* Tl3BSeS2 (P21/m): r2SCAN+rVV10 computed energy gap 1.20 eV
* AuCoO₂ (#166), temp. 300 K: r2SCAN+U third-order force as a percentage of the second-order force for classical thermal displacements 13, four-phonon percentage of the total scattering rate of heat-carrying phonons 10, percentage contribution of tunneling to thermal conductivity 0.00
* F4̄3m GaN(110)/P3̄m1 SrMg₂Sb₂(0001) junction: r2SCAN+rVV10 with HSE06 band edges hole barrier from GaN into SrMg₂Sb₂ -1.67 eV, electron barrier from SrMg₂Sb₂ into GaN 0.03 eV
* Al₅Mn₃ (#139): PBEsol majority-spin plasma energy 1.8 eV, Fermi-level DOS of majority-spin electrons 0.11 per eV per atom, electron-phonon coupling strength in the majority-spin channel 0.11, majority-spin transport electron-phonon coupling constant 0.11, ħω_p (minority spin) 2.2 eV, N(E_F) for minority spin 0.20 per eV per atom
* MnPo2O6 (P21/c): r2SCAN+U average net Bader charge per Mn atom 1.99 e, average net Bader charge per Po atom 2.43 e, average net Bader charge per O atom -1.14 e
* VCu₂KBr₈ (#2): r2SCAN+rVV10 mean K Bader volume 22.6 Å^3, mean Cu Bader volume 14.3 Å^3, mean V Bader volume 9.5 Å^3, mean Br Bader volume 34.2 Å^3
* Bi₂Mo₂O₁₃Te₂ (#2): r2SCAN formation energy from the elements -1.61 eV per atom
* Ba2NCl (R-3m): r2SCAN+rVV10 formation energy from the elements -1.66 eV per atom
* Ni₃Cs₂Se₄ (#69): r2SCAN+rVV10 (remark: without LO-TO splitting) top zone-centre optical mode 302 1/cm
* Sc2Zr4N3S3 (C2/c): r2SCAN V/N 14.7 Å^3/atom
* NbMoVC₃ (#44): HISS+SOC electronic density of states near the Fermi level (within about 0.2 eV) 0.398 states/eV per atom
* SnAmRa₂O₆ (#225): HSE06 computed minimum vertical gap between the valence and conduction bands 2.61 eV
* Hf₃PbO₈ (#3): G0W0 with spin-orbit coupling computed energy gap 4.41 eV
* ZnIn2Se4 (P-42m), -1% biaxial strain in the (001) plane: optB88-vdW+U strain energy E_s 0.922 meV atom⁻¹, average of the two in-plane principal stresses (tension taken as positive) -0.506 GPa
* V₄SiC₂P (#187): r2SCAN Fermi-level DOS projected onto V 3d orbitals (per eV per V atom) 0.93, Fermi-level DOS projected onto Si 3p orbitals (per eV per Si atom) 0.26, Fermi-level DOS projected onto C 2p orbitals (per eV per C atom) 0.092, Fermi-level DOS projected onto P 3p orbitals (per eV per P atom) 0.13
* Ag₂GeO₃ (#19): r2SCAN highest polar LO phonon frequency 815 1/cm
* BeNa₂GeSe₄ (#82): r2SCAN shifted to the HSE06 gap ordinary refractive index at 589 nm 2.51, refractive index along the c axis at 589 nm 2.44
* ZrLa₂SrO₆ (#146): r2SCAN electron effective mass m* 0.91 m₀
* Ag₃Sb₂F₁₈ (#14): r2SCAN+rVV10 formation energy from the elements -1.89 eV per atom
* PbSiF₆ (#166): r2SCAN shifted to the HSE06 gap with spin–orbit coupling refractive index in the long-wavelength limit 1.62, high-frequency dielectric constant ε_∞ 2.64, n at 589 nm 1.64, double refraction at long wavelengths 0.036, birefringence at 589 nm 0.038, Abbe coefficient 54
* VTi₂O₄ (#12), temperature: 300: r2SCAN+U (remark: without scattering by spins) r2SCAN+U Boltzmann-transport lattice thermal conductivity κ_l along the highest-κ direction at 300 K 22.11 W/m-K, average lattice thermal conductivity of the isotopically pure crystal at 300 K (BTE, r2SCAN+U) 19.20 W/m-K, lattice thermal conductivity along the a axis at 300 K from the Boltzmann transport equation with r2SCAN+U 13.93 W/m-K, κ_lat,b (300 K, BTE, r²SCAN+U) 20.89 W/m-K, κ_ph ∥ c (300 K, BTE, r2SCAN with Hubbard U) 21.69 W/m-K
* WSeS (#164): HSE06 computed minimum vertical gap between the valence and conduction bands 1.22 eV, computed band gap with SOC 0.96 eV, computed min. direct gap (incl. SOC) 0.96 eV [lab value: WSeS (P3m1): optical gap 1.89 eV (film, 1 layer, 4 K, reflectance contrast and photoluminescence); WSeS (alloy, P63/mmc): optical gap 1.77 eV (1 layer, micro-photoluminescence peak)]
* half-Heusler LiMgBi (F-43m): PBEsol polycrystalline longitudinal sound velocity 3.516 km/s, v_t (polycrystal) 2.088 km/s, Debye characteristic temperature from elastic data 233.5 K
* C2/m CuAl(001) on F4̄3m ErAuSn(110): r2SCAN+rVV10 d_min (film–substrate) 2.48 Å, interface dipole barrier 0.36 eV